K2MnS2 (space group Ibam) by r²SCAN+rVV10 → maximum spin moment within an atomic sphere 4.03 μ_B [measured: ordered moment = 2.279 μB (orthorhombic K2MnS2 type, single crystal, for Mn, 4 K, single-crystal neutron diffraction)]
KGdS2 (space group R-3m) by r²SCAN+rVV10 → maximum spin moment within an atomic sphere 6.97 μ_B
Ca2CuTeO6 (space group P21/c) by r²SCAN+U → maximum spin moment within an atomic sphere 0.73 μ_B, splitting between spin-up and spin-down bands averaged over the top 1 eV of filled states 0.018 eV, mean spin-splitting energy over the first 1 eV of the unoccupied bands 0.004 eV, energy of the lowest competing magnetic order relative to the lowest altermagnetic order -0.2 meV per magnetic atom
Tl3Sc3US8 (space group R-3m) by r²SCAN+rVV10 → maximum spin moment within an atomic sphere 1.86 μ_B
YTi2Si2 (space group I4/mmm) by DFT (r2SCAN) → maximum spin moment within an atomic sphere 0.70 μ_B
Ca2ZnFeSi4O12 (space group C2) by r²SCAN+U → maximum spin moment within an atomic sphere 3.48 μ_B
BaLa2MnSe5 (space group I4/mcm) by r²SCAN+rVV10 → maximum spin moment within an atomic sphere 4.09 μ_B
NaCoRuCl6 (space group C2) by r²SCAN+U → maximum spin moment within an atomic sphere 2.67 μ_B
CaFe4B4 (space group P42/n) by DFT (r2SCAN) → maximum spin moment within an atomic sphere 1.82 μ_B, energy of the lowest competing magnetic order relative to the lowest altermagnetic order -101 meV per magnetic atom
SrVTeO6 (space group P312) by DFT (r2SCAN) → maximum spin moment within an atomic sphere 0.78 μ_B
LiNiO2 (space group C2/m) by r²SCAN+U → maximum spin moment within an atomic sphere 0.97 μ_B
Ni2TiS3 (space group P21/m) by r²SCAN+rVV10 → maximum spin moment within an atomic sphere 0.62 μ_B
V2RuIr (space group Cmcm) by DFT (r2SCAN) → maximum spin moment within an atomic sphere 0.73 μ_B, energy of the lowest competing magnetic order relative to the lowest altermagnetic order -28 meV per magnetic atom
LaMn4Al8 (space group I4/mmm) by DFT (r2SCAN) → maximum spin moment within an atomic sphere 2.96 μ_B, energy of the lowest competing magnetic order relative to the lowest altermagnetic order -45 meV per magnetic atom
Sr2MnSnO6 (space group Fm-3m) by r²SCAN+U → maximum spin moment within an atomic sphere 2.58 μ_B
KMnBr3 (space group Pnma) by r²SCAN+U+rVV10 → maximum spin moment within an atomic sphere 4.51 μ_B, splitting between spin-up and spin-down bands averaged over the top 1 eV of filled states 0.005 eV, mean spin-splitting energy over the first 1 eV of the unoccupied bands 0.001 eV
RbTl2MoBr8 (space group P2/m) by r²SCAN+U+rVV10 → maximum spin moment within an atomic sphere 2.15 μ_B
LiPd2O4 (space group Imma) by DFT (r2SCAN) → maximum spin moment within an atomic sphere 0.52 μ_B, energy of the lowest competing magnetic order relative to the lowest altermagnetic order -16 meV per magnetic atom
CuSb2F12 (space group P-1) by r²SCAN+U+rVV10 → maximum spin moment within an atomic sphere 0.84 μ_B
NaPdUS3 (space group Cmcm) by DFT (r2SCAN) → maximum spin moment within an atomic sphere 1.43 μ_B
Rb3Zn2NiF9 (space group P-3m1) by r²SCAN+U → maximum spin moment within an atomic sphere 1.76 μ_B
Cs2AgFeCl6 (space group Fm-3m) by r²SCAN+U+rVV10 → maximum spin moment within an atomic sphere 4.01 μ_B [measured: ordered moment = 3.5 μB (for Fe, 1.5 K, neutron powder diffraction)]
Ti2Co2Au (space group P4/mbm) by DFT (r2SCAN) → maximum spin moment within an atomic sphere 0.71 μ_B, splitting between spin-up and spin-down bands averaged over the top 1 eV of filled states 0.048 eV, mean spin-splitting energy over the first 1 eV of the unoccupied bands 0.065 eV, largest transport spin polarization 49 %
Li2NpTe3 (space group C2/m) by r²SCAN+rVV10 → maximum spin moment within an atomic sphere 3.29 μ_B
UPtSn (space group F-43m) by DFT (r2SCAN) → maximum spin moment within an atomic sphere 2.02 μ_B
Rb2Sr2NpS6 (space group C2/m) by r²SCAN+rVV10 → maximum spin moment within an atomic sphere 1.68 μ_B
CrF4 (space group C2/c) by r²SCAN+U+rVV10 → maximum spin moment within an atomic sphere 1.55 μ_B, splitting between spin-up and spin-down bands averaged over the top 1 eV of filled states 0.007 eV, mean spin-splitting energy over the first 1 eV of the unoccupied bands 0.012 eV
TiMo4Cr (space group C2/m) by DFT (r2SCAN) → maximum spin moment within an atomic sphere 1.01 μ_B
Ti4Cr2Al3C3 (space group C2/c) by DFT (r2SCAN) → maximum spin moment within an atomic sphere 1.29 μ_B, energy of the lowest competing magnetic order relative to the lowest altermagnetic order -80 meV per magnetic atom
Ba4BiIr3O12 (space group C2/m) by DFT (r2SCAN) → maximum spin moment within an atomic sphere 0.48 μ_B
Cu3TaNbO8 (space group P1) by r²SCAN+U → maximum spin moment within an atomic sphere 0.71 μ_B
ZrMn4Al (space group F-43m) by DFT (r2SCAN) → maximum spin moment within an atomic sphere 2.87 μ_B, energy of the lowest competing magnetic order relative to the lowest altermagnetic order -67 meV per magnetic atom